Simulation summary

Q: What does DFT-r2SCAN give for Na<sub>2</sub>PdF<sub>4</sub> in P2<sub>1</sub>/c?
A: The Pd–F nearest-neighbor distance is 1.98 Å and the Na–F nearest-neighbor distance is 2.24 Å.

Q: What does PBEsol+DMFT give for CoCuPt<sub>2</sub>NiAl<sub>5</sub> in Amm2?
A: The largest long-lived d-shell local moment in the paramagnetic state is 0.336 Bohr magnetons, the maximum instantaneous local moment of a d shell is 1.348 Bohr magnetons and the mass enhancement m*/m is 1.325.

Q: What does DFT-r2SCAN give for Hf5Fe2Cu in P3m1 (remark: the magnetic order is undecided)?
A: The highest magnetic moment on any atom is 2.61 Bohr magnetons and the μ<sub>0M</sub> is 0.30 T.

Task: estimate the r²SCAN+rVV10 with HSE06 band edges result for the KCl(100)/CoF<sub>2</sub>(100) interface, fit 2.
Answer: valence band offset (KCl relative to CoF<sub>2</sub>) -0.506 eV and conduction band offset (KCl relative to CoF<sub>2</sub>) 1.12 eV

Q: What does DFT-r2SCAN give for dicobalt nitride (Co<sub>2</sub>N) in Pbcn?
A: The D(E<sub>F</sub>) is 0.75 per eV per atom.

Task: estimate the r²SCAN+rVV10 result for Sr<sub>6</sub>Te<sub>5</sub>Se in C2/m.
Answer: density of states effective mass for electrons 0.93 m₀, effective density of states in the conduction band at 300 K 2.2e+19 per cm³, energy offset of the second conduction band from the first 0.46 eV, valence-band hole effective mass 0.70 m₀, hole DOS effective mass 1.2 m₀ and 300 K effective density of valence-band states N<sub>V</sub> 3.3e+19 per cm³

Q: What does DFT-r2SCAN give for Zr<sub>6</sub>GaBi<sub>2</sub> in P-62m?
A: The N(E<sub>F</sub>) with SOC is 0.33 per eV per atom.

Q: What does r²SCAN+rVV10 give for C<sub>6</sub>H<sub>6</sub>ClN<sub>3</sub>O<sub>2</sub> in Pc?
A: The energy above the ground-state hull is 247 meV per atom, the atomization energy per atom is 4.84 eV atom⁻¹ and the density is 1.75 g/cc.

Task: estimate the PBEsol+SOC result for TiAgZn2 in Fm-3m.
Answer: mean atomic volume 14.8 A^3/atom

Q: What does PET-OMat-S (machine-learned potential) give for NbCoCu<sub>4</sub> in F-43m (constrained to the NbIrCu<sub>4</sub> lattice)?
A: The bulk modulus K is 146 GPa.

Task: estimate the DFT-PBEsol result for La4Ti3O12 in R-3 (+1.2% biaxial strain in the (11-20) plane).
Answer: wavenumber of the lowest-lying optical phonon at the Brillouin zone centre (negative if imaginary) 69.49 cm-1, mean electronic dielectric constant ε<sub>∞</sub> 6.076 and zero-frequency electronic refractive index (directional average) 2.465

Q: What does r²SCAN+U give for Ba<sub>3</sub>Sn<sub>2</sub>MoO<sub>9</sub> in C2/m?
A: The calculated min. direct gap is 1.41 eV and the calculated band gap including spin-orbit coupling is 1.39 eV.

Task: estimate the DFT-r2SCAN result for Ti<sub>2</sub>GeWN<sub>6</sub> in R-3m.
Answer: formation enthalpy -0.58 eV atom⁻¹

Q: What does r²SCAN+U give for Rb<sub>2</sub>VO<sub>3</sub> in Cmcm?
A: The density of states effective mass for electrons is 1.6 m₀, the effective density of states in the conduction band at 300 K is 5.1e+19 per cm³, the energy offset of the next same-spin conduction band is 0.26 eV, the separation between the spin-up and spin-down conduction band minima is 0.51 eV, the valence-band hole effective mass is 43 m₀ and the hole DOS effective mass is 23 m₀.

Q: What does DFT-r2SCAN give for BaPd4BiAs2 in P4/mmm?
A: The principal component of the electric field gradient at the barium site is -6.52 ×10²¹ V/m², the electric field gradient asymmetry η at the barium nucleus is 0.00, the absolute value of the nuclear quadrupole coupling constant of barium is 37.2 MHz, the frequency of the uppermost Ba NQR line is 18.6 MHz, the principal component of the electric field gradient at the bismuth site is 8.23 ×10²¹ V/m² and the electric field gradient asymmetry η at the bismuth nucleus is 0.00.

Q: What does r²SCAN+rVV10 give for La2SbN in Pnma?
A: The elastic stiffness constant C<sub>11</sub> is 73.4 GPa, the elastic stiffness constant C<sub>12</sub> is 34.7 GPa, the elastic stiffness constant C<sub>13</sub> is 29.3 GPa, the elastic stiffness constant C<sub>22</sub> is 103 GPa, the elastic stiffness constant C<sub>23</sub> is 54.8 GPa and the elastic stiffness constant C<sub>33</sub> is 43.5 GPa.

Task: estimate the DFT-r2SCAN result for CaPdAl in Pbcm.
Answer: avg. Bader vol. (Ca) 14.9 Å³, avg. Bader vol. (Pd) 32.6 Å³ and avg. Bader vol. (Al) 15.0 Å³

Task: estimate the OFR2 result for Zr<sub>2</sub>InAl in Cmmm.
Answer: mean atomic volume 20.2 A^3/atom

Q: What does DFT-r2SCAN give for Mg<sub>2</sub>ZrO<sub>4</sub> in Imma?
A: The density is 4.087 g/cc, the mean nearest-neighbor separation is 2.038 Å, the lattice constant a is 6.056 Å, the cell parameter along the b axis is 6.321 Å, the c is 8.654 Å and the mean bond length between the Zr site and its 6 nearest neighbours is 2.100 Å.

Q: What does DFT-r2SCAN give for double perovskite Ba<sub>2</sub>ScTaO<sub>6</sub> in Fm-3m?
A: The bulk modulus K is 163 GPa.

Task: estimate the DFT-HSE06 result for MgAl<sub>2</sub>Po<sub>4</sub> in P-3m1.
Answer: calculated min. direct gap 0.19 eV

Task: estimate the DFT-r2SCAN result for Ti<sub>3</sub>Rh<sub>2</sub> in P4/mmm.
Answer: bulk modulus K 179 GPa

Task: estimate the r²SCAN+rVV10 result for a (110) slab of cadmium telluride (CdTe).
Answer: VBM depth below vacuum 5.52 eV
Measurements on it find a surface ionisation energy of 5.8 eV ((110) face).

Task: estimate the DFT-HSE06 result for Ge3SSeTe in Cm, No. 8.
Answer: calculated minimum direct band gap 0.655 eV

Q: What does r²SCAN+rVV10 give for MnGaAlSe<sub>4</sub> in I-4 (for T = 300 K)?
A: The κ<sub>ph</sub> ∥ a is 5.4 W/(m K), the b-direction phonon thermal conductivity k<sub>ph</sub> is 5.4 W/(m K) and the c-axis phonon thermal conductivity k<sub>ph</sub> is 7.6 W/(m K).

Q: What does r²SCAN+rVV10 give for tetragonal lanthanum niobate?
A: The density is 5.85 g/cc and the atomization energy per atom is 7.20 eV atom⁻¹.
In experiments on LaNbO4 (monoclinic, C2/c), the density is 5.906 g/cm³ (powder, X-ray density, XRD unit cell).

Task: estimate the DFT-r2SCAN result for a native B interstitial (B<sub>i</sub>) in Pd<sub>16</sub>B<sub>3</sub> in C2/c.
Answer: B binding energy (one added atom) 0.75 eV, excess volume of the cell with one added B atom over the pristine cell 7.9 Å³ and total magnetic moment of the cell with one extra B atom relative to the pristine cell 0.00 Bohr magnetons

Task: estimate the DFT-r2SCAN result for AgIn8Bi2 in C2/m.
Answer: D(E<sub>F</sub>) 0.43 per eV per atom

Task: estimate the r²SCAN+rVV10 result for CsHgAuS2 in Cmme.
Answer: Au–S nearest-neighbor distance 2.31 Å, Hg–S nearest-neighbor distance 2.62 Å and Cs–S nearest-neighbor distance 3.55 Å

Q: What does r²SCAN+U give for CsFeF4 in Pmma?
A: The electron effective mass along b is 41 m₀ and the effective electron mass in the a direction is 43 m₀.

Task: estimate the DFT-HSE06 result for Ti-site Ta (TaTi) in TiCoSi in P-62m (1 in every 9 substituted) (remark: doubtful: it includes the strain energy of another functional's geometry).
Answer: substitution energy E<sub>sub</sub> 0.47 eV

Q: What does r²SCAN+D4 give for LiSrBi in Pnma?
A: The mean atomic volume is 28.8 A^3/atom.